Simulation summary

Formula  Symmetry  Case  Method  Remark  Result  measured
MgRbPS₄  I222, No. 23  -  G0W0 with spin-orbit coupling  -  calculated bandgap 5.2 eV  -
cubic BaZrO3  Pm-3m  -  r²SCAN  -  theoretical density 6.18 g/cm^3; E_hull (compound itself excluded from the hull) -52 meV atom⁻¹; cohesive energy Ec 6.85 eV/atom  density = 6.26 g/cm³ (pycnometry)
tellurite (tellurium dioxide)  -  -  r²SCAN+rVV10  -  pressure derivative of the average refractive index (dn/dP) 40.79 10⁻³ per GPa; largest stress-optical coefficient 46.78 per TPa; max. AOFM for longitudinal acoustic waves 104.8 10⁻¹⁵ s³/kg; max. Brillouin FOM (n⁷p²/ρv) 1716 10⁻⁹ m² s/kg  -
rock-salt scandium nitride  Fm-3m, No. 225  -  HSE  -  calculated bandgap 0.9 eV  band gap = 0.9 eV
rubidium zinc vanadium oxide RbZnVO₄  P2₁/c, No. 14  -  r²SCAN  -  formation energy -2.3 eV/atom  -
cesium yttrium copper selenide CsYCuSe₃  Cmcm, No. 63  -  r²SCAN+rVV10  -  theoretical density 5.05 g/cm^3; E_hull (compound itself excluded from the hull) 37 meV atom⁻¹; cohesive energy Ec 4.29 eV/atom; total DOS at the Fermi energy 0.59 per eV per atom  -
rock-salt BaS  Fm-3m  -  optB88-vdW  -  mh* (harmonic average over directions) 0.577 m_e  -
LiMnGa4  P42/mmc  -  r²SCAN  -  theoretical density 5.93 g/cm^3; E_hull (compound itself excluded from the hull) 70 meV atom⁻¹; cohesive energy Ec 2.87 eV/atom; total DOS at the Fermi energy 0.28 per eV per atom  -
Heusler SnMnNi₂(110) surface  Fm-3m, No. 225  8.4 Å thick layer  DFT-LDA  -  work function Φ 4.7 eV  -
KLaCrOsO6  F-43m  -  r²SCAN  -  theoretical density 7.27 g/cm^3; E_hull (compound itself excluded from the hull) 48 meV atom⁻¹; cohesive energy Ec 5.63 eV/atom  -
Zn₄SSeTe₂  P4mm, No. 99  -  r²SCAN+D4  -  mean density of states in a window of roughly ±0.4 eV centred on EF 0.174 states/eV per atom  -
ferric titanate  Cc, No. 9  -  a study of an altermagnet's splitting in HSE06 (with r²SCAN+U's k-mesh correction)  from a coarse k-mesh  average altermagnetic spin splitting (HSE06) 0.059 eV  -
sodium copper hydride NaCuH₂  I-42d, No. 122  -  r²SCAN  -  net magnetic moment μ 0.0 Bohr magnetons per atom  -
intermetallic TiMo₅Pt₂  P-4m2, No. 115  -  GGA-PBE  -  mean density of states in a window of roughly ±0.2 eV centred on EF 1.079 states/eV per atom  -
monoclinic erbium oxyhydroxide  -  -  r²SCAN  -  theoretical density 7.85 g/cm^3; E_hull (compound itself excluded from the hull) -27 meV atom⁻¹  -
TaO2(OCN)  Pc  -  rev-vdW-DF2  -  theoretical density 4.71 g/cm^3; E_hull (compound itself excluded from the hull) 211 meV atom⁻¹  -
tin monosulfide  Pmn2₁, No. 31  -  r²SCAN+rVV10  -  theoretical density 4.71 g/cm^3; E_hull (compound itself excluded from the hull) 53 meV atom⁻¹; cohesive energy Ec 3.74 eV/atom  SnS (Pnma): cohesive energy = 682 kJ/mol (heats of formation); SnS (herzenbergite, Pnma): density = 5.197 g/cm³ (calculated from X-ray cell)
α-boron  R-3m, No. 166  -  PET-OMAD-S (machine-learned potential)  -  volume 7 A^3/atom  volume = 7.32 Å³/atom (diffraction)
cesium lithium manganese chloride Cs₂LiMnCl₆  I4/mmm, No. 139  -  r²SCAN+U  -  theoretical density 3.34 g/cm^3; E_hull (compound itself excluded from the hull) 11 meV atom⁻¹  -
CsTaTeO6  Imma  -  r²SCAN  -  theoretical density 6.49 g/cm^3; cohesive energy Ec 5.28 eV/atom  -
ruthenium tungsten molybdenum carbide RuW₂MoC₄  Pmm2, No. 25  -  SevenNet-0 (machine-learned potential)  -  lowest optical-branch frequency at the BZ center (negative for an imaginary mode) 53.69 cm-1  -
cubic SrF2  Fm-3m  -  GGA-PBEsol  -  volume 16 A^3/atom  volume = 15.54 Å³/atom (diffraction)
hcp ruthenium(0001) surface  P6₃/mmc, No. 194  17.2 Å thick layer  DFT-LDA  -  calculated bandgap 0.0 eV  bulk Ru (P63/mmc): band gap = 0 eV (a metal, no gap)
titanium germanide TiGe  P6₃/mmc, No. 194  -  SCAN  -  mean density of states in a window of roughly ±0.2 eV centred on EF 0.278 states/eV per atom  -
CsPt2Sb2  I4/mmm  (001) surface  r²SCAN+rVV10  -  surface energy γ 0.4 J m-2  -
GdNiGa4  Cmcm  -  r²SCAN  -  theoretical density 8.07 g/cm^3; E_hull (compound itself excluded from the hull) 9 meV atom⁻¹; cohesive energy Ec 3.89 eV/atom; total DOS at the Fermi energy 0.30 per eV per atom  -
AuCu3-type ScIn3  Pm-3m  -  GGA-PBE  -  volume 23 A^3/atom  volume = 22.18 Å³/atom (diffraction)
NaAcBi2Te  P4/nmm  -  r²SCAN, for the best-conducting or the mean polarisation  -  ħω_p of the lowest plasmon (most conductive polarisation or polarisation average) 13.93 eV  -
rhombohedral germanium telluride  -  (0001)-plane biaxial strain: -3%, cell clamped out of plane  GGA-PBEsol  -  mean nearest-neighbor separation 2.791 Å; minimum first-shell distance around Ge 2.791 Å; distance from germanium to the furthest atom in its first coordination sphere 3.040 Å  -
2H-tin disulfide  P-3m1, No. 164  sheet, 2 ML  DFT-LDA  -  cleaving energy 0.2 J m-2  -
Sb  P63/mmc  -  GGA-PBE  -  volume 27 A^3/atom  volume = 25.11 Å³/atom (diffraction)
iron cobalt silicide FeCoSi  P-3m1, No. 164  (0001)-plane biaxial strain: +2.4%, cell clamped out of plane  GGA-PBE  -  largest single-site spin moment (m_max) 2.746 μ_B; average in-plane stress (tensile positive) 11.22 GPa  -